Simulation summary

According to r2SCAN+U, ZnCoTeO6 in P-31c has a Zn-site Vzz of -1.09 ×10²¹ V/m², an EFG asymmetry parameter η at the Zn site of 0.00, a magnitude of e²qQ/h at the Zn site of 3.22 MHz, a highest Zn NQR frequency of 0.966 MHz, a Co-site Vzz of 13.6 ×10²¹ V/m² and an EFG asymmetry parameter η at the Co site of 0.02. According to DFT-r2SCAN, K3NaRu2O8 in No. 15 (remark: without LO-TO splitting) has an ω_max(Γ) of 877 1/cm. According to DFT-r2SCAN, Mg3PdAl3Sn2 in No. 189 has an E_form of -0.3 eV atom⁻¹. At the DFT-HSE06 level, C7H4CoO2S in C2/c shows a calculated Eg^dir of 3.11 eV. According to vdW-DF3-opt2, CO (carbon monoxide) in No. 198 has a min. optical phonon freq. at Γ (imag. as negative) of 35.54 1/cm. At the r2SCAN+U level, LuCo2CmO6 in Pmc21 shows a magnitude of e²qQ/h at the Co site of 16.7 MHz and a highest Co NQR frequency of 3.31 MHz. At the DFT-r2SCAN level, Y3AlO6 in No. 148 (evaluated at temperature T = 600 K) shows an ω at 50% κph accumulation of 73 1/cm and an ω at 90% κph accumulation of 185 1/cm. At the DFT-HSE06 level, Ca3SiO in No. 74 (uniaxial [100] strain of -2%) shows a calculated lowest direct bandgap of 0.554 eV, a strain energy per atom of 3.580 meV atom⁻¹ and an axial stress under uniaxial loading (tensile positive) of -2.675 GPa. In experiments on unstrained Ca3SiO (Imma), the band gap is 0.87 eV (powder, diffuse reflectance). At the DD-RSH-CAM level, the S vacancy (V_S) in Hg2CdZnS4 in No. 121 (remark: further charges may be stable) shows a transition level ε(2+/0) measured from the VBM of 1.23 eV and a transition level ε(2+/0) measured down from the CBM of 0.50 eV. At the r2SCAN with HSE06 band edges level, V on Mg's site in MgB2C2 in Cmce (site 8d at 0.15 0 0) shows a zero-phonon line for electron capture in charge state +1 of 1.43 eV, a lattice reorganization energy λ (e⁻ capture, initial q = +1) of 0.19 eV, a ⟨ħω⟩ (e⁻ capture, initial q = +1) of 77 meV, a S (Huang–Rhys, lower bound) for e⁻ capture at q = +1 of 2.4, a classical electron capture barrier ΔEb (initial charge +1) of 2.07 eV and a PL peak position for radiative electron capture by the +1 charge state of 1.24 eV. According to r2SCAN+rVV10, Ca8Bi5Sb in I-4 has an average Bader volume of Ca of 15.7 Å^3, an average Bader volume of Bi of 52.2 Å^3 and an average Bader volume of Sb of 50.9 Å^3. According to rev-vdW-DF2, ZrPt3S8 in P-3m1 has a calculated lowest direct bandgap of 0.837 eV. According to DFT-r2SCAN, Ag3Ga8 in No. 221 has a shortest Ga–Ga distance of 2.66 angstrom and a dNN(Ag–Ga) of 2.68 angstrom. According to r2SCAN+SOC, SrCu3Zr4O12 in Im-3 has a μ_orb of Cu (spins ∥ a) of 0.044 μB. At the SCAN level, D022 titanium trialuminide shows an E_form of -0.4 eV atom⁻¹. In the lab, it shows a formation enthalpy of -142.26 kJ/mol (298 K). At the r2SCAN+U level, MgNiF4 in No. 65 shows a mean-field transition temperature TMF of 5.6 K and a Curie–Weiss temperature of -0.16 K. At the r2SCAN+rVV10 level, C25H32N2O7 in P1 shows a me* (3° from [100]) of 49 mₑ. At the r2SCAN+SOC level, electrons in Ba2DySbO6 in Fm-3m shows a thermopower at 900 K for a doping level of 1e+18 cm⁻³ of -565 μV/K, a thermopower at 900 K for a doping level of 1e+19 cm⁻³ of -371 μV/K, a thermopower at 900 K for a doping level of 1e+20 cm⁻³ of -206 μV/K and a thermopower at 900 K for a doping level of 1e+21 cm⁻³ of -102 μV/K. According to r2SCAN+rVV10, NaLa2PaS6 in No. 146 has a mean atomic volume of 27 A^3/atom. At the DFT-PBEsol level, NiAsS (nickel sulfarsenide) in No. 31 shows a near-Fermi-level density of states (DOS, window half-width ≈ 0.2 eV) of 0.589 states/eV per atom, a G_VRH of 57.02 GPa, an aggregate Young's modulus Y (VRH) of 149.3 GPa, a Drude plasma energy ħω_p averaged over directions of 4.162 eV, a direction-averaged ρλ of 11.99 10⁻¹⁶ Ω m² and a ν_VRH of 0.309. At the DFT-r2SCAN level, IrZn in No. 187 shows a volume-normalised absorption cross-section of a small spherical particle in water over 400–700 nm of 14 μm²/μm³ and a volume-normalised absorption cross-section of a small spherical particle in water over 700–1350 nm of 7.0 μm²/μm³. At the rev-vdW-DF2 level, PtSn4 in Ccce shows a near-Fermi-level density of states (DOS, window half-width ≈ 0.2 eV) of 0.314 states/eV per atom. According to Boltzmann equation in r2SCAN+rVV10, with S's mass set to 9, Zn2SeS in No. 160 (temperature: 300, mass of: S, mass: 9.0) has a κl,avg (300 K, BTE, r2SCAN, mass of one element modified) of 18.90 W m-1 K-1, a phonon thermal conductivity κph in the highest-κ direction at room temperature, from the Boltzmann equation with r2SCAN and a modified mass for one element of 19.65 W m-1 K-1, a lowest directional κL at room temperature (r2SCAN, phonon BTE, mass of one element altered) of 17.41 W m-1 K-1, a lattice thermal conductivity anisotropy κ_max/κ_min at room temperature with one element's mass changed (BTE, r2SCAN) of 1.13, a r2SCAN BTE isotope-pure κph at room temperature, averaged over directions, with one element assigned a different mass of 20.24 W m-1 K-1 and a mean phonon Γ/ω at room temperature (r2SCAN BTE, atomic mass of one species altered) of 0.84 %. According to HSE06+SOC, electrons in the conduction band of matlockite-type barium chloride fluoride has a thermopower at room temperature for a doping level of 1e+18 cm⁻³ of -422 μV/K, a thermopower at room temperature for a doping level of 1e+19 cm⁻³ of -230 μV/K and a thermopower at room temperature for a doping level of 1e+20 cm⁻³ of -77 μV/K. According to DFT-r2SCAN, BaLaCuO4 in No. 107 has an elastic modulus c11 of 240 GPa, an elastic modulus c12 of 72.4 GPa, an elastic modulus c13 of 91.5 GPa, an elastic modulus c33 of 154 GPa, an elastic modulus c44 of 64.7 GPa and an elastic modulus c66 of 70.5 GPa. According to DFT-r2SCAN, the (100) surface of BaCrS2 in P4/nmm (ending in BaCrS2 over BaCrS2) has a surface energy per unit area of 0.7 J m⁻². At the r2SCAN+U level, Ga2Si4O11 in No. 1 (spin-restricted) shows a calculated Eg^dir of 4.52 eV. At the r2SCAN with spin-orbit coupling level, LiAl2NbN4 in No. 10 shows a signed inversion gap at the r2SCAN level (positive if normal, negative if inverted) of -0.18 eV. According to DFT-r2SCAN, cubic Laves phase HoPt2 (1 1 0) (top layer half a plane of Pt, then HoPt) has an E_vac − EF of 4.1 eV. At the r2SCAN+D4 level, α-quartz silicon dioxide shows a mean atomic volume of 12 A^3/atom. As measured, it has a volume of 13.03 Å³/atom (diffraction). According to DFT-r2SCAN, K3B6O10Cl (KBOC) in No. 160 has a frequency of the most intense Raman mode of 310 1/cm, an area percentage of the strongest Raman peak of 20, a differential Raman cross section per unit volume of the strongest line of 7.7 ×10⁻⁹ per cm per sr, a summed Raman efficiency ΣS_i (all peaks) of 39 ×10⁻⁹ per cm per sr and an average high-frequency dielectric constant ε∞ of 2.41. At the DFT-r2SCAN level, MgFe2SiP in No. 107 (at the lattice parameters of CdFe2SiP) shows a min. optical phonon freq. at Γ (imag. as negative) of 172.1 1/cm.